Simulation summary

r2SCAN predicts that orthorhombic Zr2LaNaO6 (space group No. 44) has a shortest Zr–O distance of 2.08 Å, a shortest La–O distance of 2.36 Å and a shortest Na–O distance of 2.42 Å. r2SCAN+U shifted to the HSE06 gap gives monoclinic Mn4Bi3LaO12 (space group No. 6) a n (E ∥ b, λ = 589 nm) of 2.78, a refractive index at 589 nm at 5° to the c axis of 2.81 and a refractive index at 589 nm nearly normal to the bc plane of 3.00. TM predicts that the (0001) face of hexagonal Ni3W (space group No. 194) (4.2 Å slab) has a work function φ of 5.1 eV. DD-RSH-CAM gives C on O's site in KBePO4 (space group Pna21) (site 4a at 0.01 0.59 0.01) an ε(2+/+) − E_v of 3.54 eV, an E_c − ε(2+/+) of 6.60 eV, an ε(+/0) − E_v of 6.19 eV, an E_c − ε(+/0) of 3.95 eV, an ε(0/-) − E_v of 6.38 eV and an E_c − ε(0/-) of 3.75 eV. G0W0 with spin-orbit coupling predicts that PbZrF6 (space group Cmme) has a calculated VBM–CBM gap of 7.6 eV. r2SCAN with HSE06 band edges predicts that Mg vacancy in MgZnS2 (space group P-4m2) (remark: further charges may be stable) has a zero-phonon line for electron capture in charge state -1 of 1.83 eV, a reorganisation energy λ for electron capture by a centre of charge -1 of 0.56 eV, a ⟨ħω⟩ (e⁻ capture, initial q = -1) of 29 meV, a S (Huang–Rhys, lower bound) for e⁻ capture at q = -1 of 19.5, a classical energy barrier to non-radiative electron capture by the defect in charge state -1 of 0.71 eV and an emission peak energy for radiative electron capture in charge state -1 of 1.26 eV. r2SCAN gives orthorhombic Ga2RhY (space group No. 63) (remark: metallic, and in good metals electrons carry most of the heat) a ratio of bulk to shear moduli (K/G) of 3.87, a longitudinal elastic wave velocity (v_l) of 4.34 km s⁻¹, a S-wave velocity V_S of 1.90 km s⁻¹, a mean sound velocity v_m of 2.15 km s⁻¹, a θ_D of 244 K and a minimum lattice thermal conductivity κ_min of 0.66 W m-1 K-1. r2SCAN predicts that ScHfCo2 (space group P4/mmm) has a magnetic moment of 0.3 μB per atom. r2SCAN predicts that ZnAl4As4Se (space group R3m) (at 600 K) has a third-order force as a percentage of the second-order force for classical thermal displacements of 23, a four-phonon share of heat-carrying phonon scattering in per cent of 20 and a percentage contribution of tunneling to thermal conductivity of 1. HSE06 predicts that monoclinic lead diiodate (space group No. 14) has a calculated E_g^dir of 4.57 eV, a calculated band gap including spin-orbit coupling of 4.32 eV and a calculated minimum vertical band gap in the presence of SOC of 4.35 eV. GLLB-SC predicts that orthorhombic ordered Si1.5Ge0.5C (space group No. 36) (uniaxial strain ∥ [100]: +1%, transverse dimensions constant) has a calculated VBM–CBM gap of 1.9 eV. r2SCAN+U+rVV10 shifted to the HSE06 gap predicts that Cs3TlV2Cl9 (space group C2/m) has a long-wavelength refractive index of 2.41, an ε_∞ of 5.79, a refractive index at 589 nm of 1.81, a Δn(λ → ∞) of 1.355 and a birefringence Δn at 589 nm of 0.351. r2SCAN+U+rVV10 gives triclinic Fe2SrKI8 (space group No. 1) an atomic volume of 41 A^3/atom. r2SCAN predicts that the (221) surface of MnFe2Ru (space group P4/mmm) has a surface energy σ of 2.5 J/m². PET-OMat-S (machine-learned potential) gives tetragonal SnMgAg2S4 (space group No. 121) (remark: without LO-TO splitting) a highest Γ-point phonon frequency of 321 cm^-1. r2SCAN gives triclinic K6Pt2AuHS4O12Cl4 (space group No. 1) a formation energy from the elements of -1.5 eV/atom. rev-vdW-DF2 predicts that rhombohedral disilicon hexaiodide (space group No. 148) has an atomic volume of 41 A^3/atom. When SiI3 (R-3) is measured, the volume is 40.90 Å³/atom (173 K, diffraction). r2SCAN gives monoclinic InCuSr (space group No. 11) an atomic volume of 27 A^3/atom. AM05 gives tetragonal NiFe2Ti3 (space group No. 123) a density of states N(E) averaged over approximately E_F ± 0.4 eV of 0.901 states/eV per atom. r2SCAN+rVV10 predicts that PtS2 monolayer on a TiS2 electrode has an ideal work of separation (unrelaxed) of 0.276 J/m², an equilibrium interlayer distance d_eq of 3.188 Å, a WF of the contact of 5.984 eV and a VL shift on addition of the two-dimensional layer of -0.141 eV. r2SCAN predicts that orthorhombic Sn2AgSr (space group No. 63) has a DOS at the Fermi level (SOC included) of 0.30 per eV per atom. r2SCAN gives Ca3ZnON2 (space group P4/mmm) an atomic volume of 15 A^3/atom. r2SCAN predicts that tetragonal PdGdSb2 (space group No. 129) has an atomic volume of 24 A^3/atom. r2SCAN+rVV10 and r2SCAN predicts that orthorhombic CuK2As (space group No. 63) has an α_e of 1.34, a polaronic binding energy of a conduction electron of 24 meV, a polaron mass for electrons of 0.52 m0, a hole Fröhlich coupling constant of 2.72, a polaron binding energy for holes of 50 meV and a polaron mass for holes of 3.4 m0. r2SCAN gives tetragonal AuCu2Ni (space group No. 119) a V_zz(Ni) of -0.98 ×10²¹ V/m², a nickel electric field gradient (EFG) asymmetry parameter of 0.00, an absolute value of eQV_zz/h at the nickel nucleus of 3.86 MHz and a highest zero-field quadrupole resonance frequency of the Ni nuclei of 1.93 MHz. PBEsol predicts that monoclinic ordered YGa0.5Al0.5N2 (space group No. 12) (uniaxial strain ∥ [010]: +1%, transverse dimensions constant) has a directionally averaged hole effective mass (harmonic mean) of 0.510 m0, an energy relative to the unstrained structure of 1.112 meV/atom and a σ_uniaxial (tensile > 0) of 3.235 GPa. r2SCAN gives orthorhombic GaPd2La (space group No. 62) a shortest Pd–Ga distance of 2.58 Å and a shortest La–Pd distance of 3.07 Å. r2SCAN gives substitutional Ni on the Cr site in tetragonal CrV7 (space group No. 139) (1 out of 4) a unit-cell parameter a of 4.184 Å, a lattice parameter c of 11.83 Å, an average distance from the dopant site to its 8 nearest neighbors of 2.582 Å and a change in cell volume per atom of -0.365 %. r2SCAN gives trigonal RhCoFe4 (space group No. 156) a ρ of 8.76 g/cc, an E_compound − E_competing phases of 20 meV/atom, an E_coh of 4.97 eV/atom and a DOS at E_F of 0.30 per eV per atom. HSE06 predicts that Sc5YO9 (space group P3m1) has a calculated minimum direct band gap of 5.563 eV. HSE06 + spin-orbit coupling gives hole transport in cubic Ag3SO4F (space group No. 215) a Seebeck coefficient S at T = 300 K and doping concentration 1e+18 cm⁻³ of 625 μV K⁻¹, a Seebeck coefficient S at T = 300 K and doping concentration 1e+19 cm⁻³ of 427 μV K⁻¹, a Seebeck coefficient S at T = 300 K and doping concentration 1e+20 cm⁻³ of 235 μV K⁻¹ and a Seebeck coefficient S at T = 300 K and doping concentration 1e+21 cm⁻³ of 87 μV K⁻¹. r2SCAN+rVV10 gives SnS3 (space group P21/m) (at 1.5 GPa) a median energy of optical transitions of 2.108 eV.